DFT results

HSE06@PBE gives CsKI2 [P-3m1] a calculated minimum direct band gap of 4.663 eV.

PBE predicts that KAg2PS4 [I-42m] has a calculated minimum direct band gap of 2.037 eV.

RPBE gives GaInN2 [P3m1] a calculated minimum direct band gap of 0.290 eV. As measured, In0.5Ga0.5N (alloy, wurtzite, P63mc) has a band gap of 1.75 eV (film, 295 K, optical absorption).

WC predicts that a (001) slab of lithium nitride hydride [I41/a] (slab thickness = 12.3 Å) has a calculated minimum direct band gap of 1.258 eV.

PBE0@PBE predicts that a (10-10) slab of aluminum nitride (slab thickness = 8.1 Å) has a calculated minimum direct band gap of 4.539 eV. Measurements on bulk AlN (wurtzite, P63mc) find a band gap of 6.28 eV (300 K).

GLLB-SC predicts that Cd2SSe [R3m] has a calculated minimum direct band gap of 1.547 eV.

GW (G₀W₀@PBE) predicts that zinc-blende ZnS (-2% isotropic strain within the (001) plane) has a calculated minimum direct band gap of 3.398 eV. Measurements on unstrained ZnS (β, F-43m) find a band gap of 3.54 eV (300 K).

PBE predicts that GeScSbS4 [R3m] has a calculated minimum direct band gap of 0.387 eV.

r2SCAN gives cubic double perovskite cesium silver indium bromide a calculated minimum direct band gap of 0.731 eV. Experiment gives it an optical gap of 2.36 eV (powder, diffuse reflectance).

PBEsol predicts that rhombohedral aluminum carbide [R-3m] has a calculated minimum direct band gap of 1.903 eV.

GW (G₀W₀@PBEsol) gives GaBP2 [P3m1] (-0.5% biaxial strain in the (0001) plane) a calculated minimum direct band gap of 1.788 eV.

LDA gives TlNaO2 [R-3m] a calculated minimum direct band gap of 0.860 eV.

HSE06@PBE gives ZnK4As2 [R-3m] a calculated minimum direct band gap of 1.398 eV.

PBE gives diamond (carbon) (P = 8 GPa) a calculated minimum direct band gap of 5.661 eV. As measured, C (diamond, Fd-3m) at ambient pressure has a smallest direct gap of 7.12 eV (single crystal, 133 K, reflectance).

GW (G₀W₀@PBE) gives ordered In0.5Ga0.5P [P3m1] (+1.6% isotropic strain within the (0001) plane) a calculated minimum direct band gap of 1.076 eV. In the lab, unstrained In0.5Ga0.5P (alloy, F-43m) shows a band gap of 1.9 eV (295 K).

r2SCAN+D3(BJ) predicts that 2H-tin disulfide [P-3m1] has a calculated minimum direct band gap of 2.260 eV. In experiments on SnS2 (P-3m1), the smallest direct gap is 2.88 eV (CdI2 type, single crystal, forbidden direct transitions, optical absorption).